{"formula": "cubic BAs", "sg": "F-43m", "case": "+4.5% uniaxial strain along [111]", "xc": "PBE+D3(BJ)", "volume [Å³ per atom]": 14, "measured": "unstrained BAs (F-43m): volume 13.63 Å³/atom (diffraction)"}
{"formula": "H2O4Cl2S", "sg": "Cm, No. 8", "xc": "r²SCAN+D4", "density [g/cm³]": 2.15, "energy above competing phases [meV/atom]": 139}
{"formula": "Pb3La", "sg": "Pm-3m, No. 221", "case": "at 8 GPa", "xc": "PBEsol", "density of states within about 0.2 eV of the Fermi level [states/eV per atom]": 0.621, "shear modulus (Hill average) [GPa]": 38.11, "Young's modulus (Hill average) [GPa]": 100.3, "elastic constant C11 [GPa]": 122.6, "elastic constant C12 [GPa]": 74.81, "elastic constant C44 [GPa]": 52.10}
{"formula": "corundum-type In2O3", "case": "biaxially strained by +2% in the (0001) plane, cell otherwise fixed", "xc": "PBE", "remark": "doubtful", "static dielectric constant": 16}
{"formula": "CuTe", "sg": "Cmcm", "xc": "r²SCAN, for the best-conducting or the mean polarisation", "remark": "above a zero of ε1 at 1.74 eV that is too damped to count", "energy of the lowest plasmon for the best-conducting or the mean polarisation [eV]": 15.91}
{"formula": "CdLi2GeTe4", "sg": "I-4, No. 82", "xc": "HSE06", "calculated least direct gap [eV]": 2.06}
{"formula": "Li3BO3", "sg": "R3m, No. 160", "xc": "r2SCAN", "formation energy [eV per atom]": -2.4}
{"formula": "Cs3SbO4", "sg": "I-43m, No. 217", "xc": "r2SCAN", "volume [Å³ per atom]": 26}